Calculated properties

Formula  Symmetry  Case  Method  Remark  Result  measured
NdZn2  Imma, orthorhombic  -  PBEsol  -  theoretical density 7.50 g/cm3; electronic DOS g(E_F) 0.80 per eV per atom  -
LiZnP  F-43m, cubic  -0.75% uniaxial strain along [111]  HSE06@PBE  -  computed band gap 1.88 eV  unstrained LiZnP (F-43m): band gap = 2.12 eV (95 K)
Na2SeO4  I-42d, tetragonal  -  PBE  -  ΔH_f -1.34 eV atom⁻¹  Na2SeO4 (Fddd): formation enthalpy = -1093.4 kJ/mol
BP grown in a hydrogen ambient (10^−3 bar, 900 °C, anion share 0) with Be at a doping level of 10^17.15 cm⁻³ and given a post-growth anneal at 575 °C  -  -  VASP (PBEsol)  -  log₁₀ of the free-hole density n_h in cm⁻³ 17.08; E_A − E_V 0.0710 eV; dopant chemical potential relative to saturation -0.580 eV  -
Cr2S3  Pnma, orthorhombic  -  r²SCAN+rVV10  -  ΔH_f -1.00 eV atom⁻¹  Cr2S3 (phase not stated): formation enthalpy = -432.3 kJ/mol (298.15 K)
GaAl2NP2  P3m1, trigonal  -  PBEsol  without LO-TO splitting  ω_max(Γ) 574 cm^-1  -
Na4TlCl4Br  R-3m, rhombohedral  -  PBEsol  -  mean atomic volume 24.5 Å³ per atom  -
Ir  -  +3% biaxial strain in the (001) plane  PBE  -  DOS within ~0.2 eV of E_F 0.969 states/eV per atom; average band velocity magnitude at E_F 7.527 10⁵ m/s; Drude plasma energy ħω_p averaged over directions 10.35 eV; unscreened plasma energy in the basal plane 10.47 eV; Drude ħω_p (c-axis component) 10.10 eV; directionally averaged resistivity–mean free path product 3.750 10⁻¹⁶ Ω m²  Ir (Fm-3m): product of resistivity and mean free path = 3.8 10⁻¹⁶ Ω m² (film, 295 K, by Fuchs' model, Fuchs-Sondheimer fit of resistivity against thickness)
GdMgPb  I4/mmm, tetragonal  -  r²SCAN  -  largest site-resolved magnetic moment 7.22 Bohr magnetons; saturation magnetization 0.00 T; absolute value of the spin polarization at E_F 0.0 %; E(lowest non-FM order) − E(FM) -24.7 meV per magnetic atom  -
Zn2(SeO3)Cl2  Pccn, orthorhombic  -  r²SCAN+D4  -  mean atomic volume 18.2 Å³ per atom  volume = 18.69 Å³/atom (diffraction)
Y2ZrC2Cl2  R-3m  -  PBE  -  theoretical density 4.23 g/cm3; decomposition energy (negative if stable) 77 meV/atom; E_coh 6.03 eV atom⁻¹; electronic DOS g(E_F) 0.14 per eV per atom  -
rhombohedral BiFeO3  -  V_Bi (q = 0) center, 30-atom cell  r²SCAN  -  computed largest gap near E_F 0.344 eV; computed occupied-unoccupied gap 0.000 eV  -
RbNaPb2Te3  R3m  -  r²SCAN  -  mean atomic volume 37.0 Å³ per atom  -
Ac2ZnZrO6  C2/m, monoclinic  -  HSE06  -  computed band gap 5.54 eV  -
Ag3AuAs4O12  C2, monoclinic  -  PBE  -  theoretical density 4.782 g/cm3; average nearest-neighbor distance ⟨d_NN⟩ 1.790 angstrom; a 12.73 angstrom; b 11.64 angstrom; length of lattice vector c 5.140 angstrom; β (conventional cell) 112.7 degrees  -
Na4CuMn5O10  C2/m, monoclinic  -  r²SCAN  -  largest site-resolved magnetic moment 3.30 Bohr magnetons; saturation magnetization 0.00 T; E(lowest non-FM order) − E(FM) -69 meV per magnetic atom  -